First-principles data

Compound	Space group	Case	Functional	Remark	Calculated band gap [eV]	experiment
CrMoN2	P4/mmm	at 3 GPa	hybrid DFT (HSE06)	doubtful	0.00	-
monoclinic KNa₂POS₃	Cm	(001) in-plane biaxial strain of +4.5%	hybrid DFT (HSE06)	-	4.32	-
rhombohedral CdCN₂ (cadmium cyanamide)	R3̄m	+1.5% strain along [112̄0], no Poisson relaxation	hybrid DFT (HSE06)	-	3.59	-
cubic CaSi₂ (calcium disilicide)	P4₃32	-	hybrid DFT (HSE06)	-	0.00	CaSi2 (3-layer polytype, R-3m): band gap = 0 eV (metallic, no gap)
orthorhombic YGaN₂	Pna2₁	-	hybrid DFT (HSE06)	-	3.61	-
orthorhombic Ag₃VO₄ (silver orthovanadate)	Imm2	-	hybrid DFT (HSE06)	-	0.95	-
rhombohedral NaLuPt₆Ag₂B₂	R3m	-	DFT (r2SCAN)	-	0.00	-
orthorhombic TaSbO₄	Pna2₁	-	hybrid DFT (HSE06)	-	4.21	band gap = 3.7 eV (powder, diffuse reflectance)
tetragonal PbMgCdO₄	P4₁22	-	hybrid DFT (HSE06)	-	2.08	-
monoclinic Ba₆BiP₃	P2₁/m	-	hybrid DFT (HSE06)	-	0.97	-
rhombohedral ordered Rb₀.₅K₀.₅I	R3̄m	-	hybrid DFT (HSE06)	-	4.96	-
monoclinic La₂ScCrSe₆	P2₁/c	-	hybrid DFT (HSE06)	-	1.21	-
cubic Cu₈Se₃O	F4̄3m	-	r²SCAN0	-	3.45	-
monoclinic Ag₂SO₃ (silver sulfite)	P2₁/c	-	hybrid DFT (HSE06)	-	3.51	optical gap = 3.31 eV (powder, UV-vis diffuse reflectance)
monoclinic AgZn₃Ga₁₂	C2/m	-	DFT (r2SCAN)	-	0.00	-
orthorhombic Y₂CoPdAl₄	Amm2	-	DFT (r2SCAN)	-	0.00	-
tetragonal Sn₂HgS₃	I4/mmm	-	hybrid DFT (HSE06)	-	0.00	-
tetragonal ordered In₀.₂₅Al₀.₇₅P	I4/mmm	-	hybrid DFT (HSE06)	-	0.00	-
K4ScPu3Te8	R-3m	-	r²SCAN+rVV10	-	0.75	-
monoclinic BaMoO₄ (barium molybdate)	P2₁/m	(100)-oriented surface, 13.8 Å thin film	BLYP	-	4.19	bulk BaMoO4 (scheelite, I41/a): optical gap = 4.47 eV (powder, ball-milled 30 min at 850 rpm, crystallite size 27 nm, UV-Vis absorption)
(100)-oriented orthorhombic TaPt₂Ni surface	Pmmn	8.8 Å thin film	hybrid DFT (HSE06)	-	0.00	-
orthorhombic Y₃Co₂Si₂	Pbcm	-	DFT (r2SCAN)	-	0.00	-
Sb2Te2Se3	C2/m	-	B1WC	doubtful	0.70	-
Nb2WMo9	Immm	-	hybrid DFT (HSE06)	-	0.00	-
rocksalt gallium phosphide	Fm3̄m	-	HSE12s	-	0.00	GaP (zincblende, F-43m): band gap = 2.25 eV (300 K)
Ba2AuBi	Fm-3m	-	r²SCAN+rVV10	-	0.69	-
rutile ruthenium dioxide	-	NSP calculation	DFT (r2SCAN)	-	0.00	RuO2 (P42/mnm): band gap = 0 eV (a metal, no gap)
trigonal ordered Ge₀.₁₂₅Si₀.₈₇₅C	P3m1	-	hybrid DFT (HSE06)	-	3.18	-
normal spinel magnesium orthotitanate	-	-	DFT (r2SCAN)	-	5.00	-
monoclinic Nb₂NiS₅	C2/m	-	DFT (r2SCAN)	-	0.00	-
triclinic C₁₂H₇BrCl₂O₃S	P1̄	-	hybrid DFT (HSE06)	-	4.30	-
triclinic Ni₂RhSe₄	P1̄	-	DFT (r2SCAN)	-	0.00	-